Formula & Symmetry & System & Method & Remark & Total magnetic moment per atom [μ_B/atom] & measured \\
\hline
K2NiBr4 & I4/mmm & - & r²SCAN & - & 0.3 & - \\
stibivanite (O5Sb2V) & #15 & spin-polarized, FM & LAK & - & 0.1 & - \\
L12 MnPd3 & - & - & r²SCAN & the magnetic order is undecided & 0.0 & - \\
CoRe2O8 & P-3m1 & - & r2SCAN+rVV10 & - & 0.3 & saturation moment per atom 0.1818 μB (powder, 2 K, VSM M-H curve to 9 T) \\
Bi2InNaRb2 & #72 & - & r2SCAN+rVV10 & - & 0.0 & - \\
wüstite (iron(II) oxide) & - & - & BLYP & in its own antiferromagnetic order & 0.0 & - \\
EuHg & #166 & - & r²SCAN & - & 3.7 & - \\
PdNiCu2 & R-3m & (10-10) surface, 5.2 Å film & HISS & - & 0.3 & - \\
Fe2HfSe4 & #2 & - & r2SCAN+rVV10 & - & 0.0 & - \\
CaHf2O6Sr & #137 & - & r2SCAN+rVV10 & - & 0.0 & - \\
NiCr2S4 & C2/m & - & r²SCAN & - & 0.0 & - \\
F5LaNi & #15 & - & r2SCAN+U & - & 0.0 & - \\
Al12Li12Mg5 & #217 & - & r²SCAN & - & 0.0 & - \\
Am2F8K & #12 & - & r²SCAN & - & 1.0 & - \\
ordered RhAs0.8P0.2 & #14 & - & r2SCAN+rVV10 & - & 0.0 & - \\
Hg2Se6Ta3 & #156 & - & GGA-PBEsol & - & 0.0 & - \\
Ni2PuRb2S4 & #12 & - & r²SCAN & - & 0.2 & - \\
CsMnH3 & P63/mmc & - & r²SCAN & - & 0.0 & - \\
Mn4TaZr & #216 & fixed HfZrMn4 cell & HSE06 & - & 1.8 & - \\
Fe7Pd6 & #55 & - & r²SCAN & - & 1.7 & - \\
Ni5Pd3 & #123 & - & r²SCAN & the magnetic order is undecided & 0.6 & - \\
BeSn2N2 & P1 & - & r2SCAN+rVV10 & - & 0.0 & - \\
La2N4Pa & #55 & - & r²SCAN & - & 0.0 & - \\
Fe2RuSc3Si3 & #38 & (001) in-plane biaxial strain of -2.4% & GGA-PBEsol & - & 0.0 & - \\